{"compound": "MnGe₂I₆", "space_group": "#12", "method": "rVV10", "bulk modulus [GPa]": 20}
{"compound": "MgC₂", "space_group": "#136", "method": "DFT (r2SCAN)", "bulk modulus [GPa]": 83}
{"compound": "hcp Sc", "space_group": "#194", "observed": "bulk modulus = 56.6 GPa (CRC Handbook value)", "method": "optB86b-vdW", "bulk modulus [GPa]": 57}
{"compound": "Cu₃AsF₁₂", "space_group": "#229", "method": "DFT (r2SCAN)", "bulk modulus [GPa]": 91}
{"compound": "Mg₃PBr₃", "space_group": "#6", "method": "DFT (PBEsol)", "bulk modulus [GPa]": 17}
{"compound": "BaCuSb", "space_group": "I41md", "method": "r2SCAN+rVV10", "bulk modulus [GPa]": 51}
{"compound": "Mg2HgO3", "space_group": "P2/m", "method": "MACE-MPA-0 (machine-learned potential)", "bulk modulus [GPa]": 127}
{"compound": "NaCaNi2H6", "space_group": "Fm-3m", "method": "DFT (PBEsol)", "bulk modulus [GPa]": 97}
{"compound": "Ag₅Sb", "space_group": "#12", "method": "DFT (r2SCAN)", "bulk modulus [GPa]": 88}
{"compound": "GaBa₃O", "space_group": "#221", "method": "MACE-MPA-0 (machine-learned potential)", "bulk modulus [GPa]": 31}
{"compound": "V₂BiYO₈", "space_group": "#119", "method": "DFT (r2SCAN)", "bulk modulus [GPa]": 131}
{"compound": "Y6NiGa3Ge2", "space_group": "P21/m", "method": "DFT (r2SCAN)", "bulk modulus [GPa]": 77}
{"compound": "Al₃Zn₂NiHf₃", "space_group": "#189", "method": "DFT (r2SCAN)", "bulk modulus [GPa]": 138}
{"compound": "W₂BiNaO₈", "space_group": "#2", "method": "r2SCAN+rVV10", "bulk modulus [GPa]": 67}
{"compound": "SnAgTe₂", "space_group": "#166", "method": "r2SCAN+rVV10", "bulk modulus [GPa]": 60}
{"compound": "SbAs", "space_group": "#166", "method": "DFT (r2SCAN)", "bulk modulus [GPa]": 23}
{"compound": "V₂YK₂RbO₈", "space_group": "#164", "method": "DFT (r2SCAN)", "bulk modulus [GPa]": 51}
{"compound": "geversite (PtSb₂)", "method": "DFT (r2SCAN)", "bulk modulus [GPa]": 118}
{"compound": "TlAlSiO4", "space_group": "Pnma", "method": "DFT (r2SCAN)", "bulk modulus [GPa]": 63}
{"compound": "Pr2NiO4", "space_group": "Cmce", "method": "r2SCAN+U", "bulk modulus [GPa]": 149}
{"compound": "CeBaS₃", "space_group": "#62", "method": "r2SCAN+rVV10", "bulk modulus [GPa]": 60}
{"compound": "TiN", "space_group": "#187", "system": "constrained to the MoN lattice", "observed": "unstrained TiN (rock-salt, Fm-3m): bulk modulus = 318 GPa", "method": "SevenNet-l3i5 (machine-learned potential)", "bulk modulus [GPa]": 224}
{"compound": "W₅TiNaSi₁₂N₂₄", "space_group": "#6", "method": "r2SCAN+rVV10", "bulk modulus [GPa]": 102}
{"compound": "CdSnAsP", "space_group": "I212121", "method": "r2SCAN+rVV10", "bulk modulus [GPa]": 62}
{"compound": "CoAl2O4", "space_group": "Fd-3m", "method": "r2SCAN+U", "bulk modulus [GPa]": 211}
{"compound": "Ga₅NP₄", "space_group": "#160", "method": "DFT (PBEsol)", "bulk modulus [GPa]": 92}
{"compound": "BiSn₈Ba₂", "space_group": "#2", "method": "DFT (r2SCAN)", "bulk modulus [GPa]": 39}
{"compound": "C₈H₂₂MnSi₂", "space_group": "#2", "method": "r2SCAN+rVV10", "bulk modulus [GPa]": 12}
{"compound": "Sr2SnSb2", "space_group": "Cmc21", "method": "DFT (r2SCAN)", "bulk modulus [GPa]": 34}
{"compound": "Fe2CoSn", "space_group": "F-43m", "method": "DFT (r2SCAN)", "bulk modulus [GPa]": 154}
{"compound": "LiCoAs", "space_group": "P4/nmm", "method": "DFT (r2SCAN)", "bulk modulus [GPa]": 61}
{"compound": "Fe₂CuSr₃O₈", "space_group": "#25", "method": "r2SCAN+U", "bulk modulus [GPa]": 137}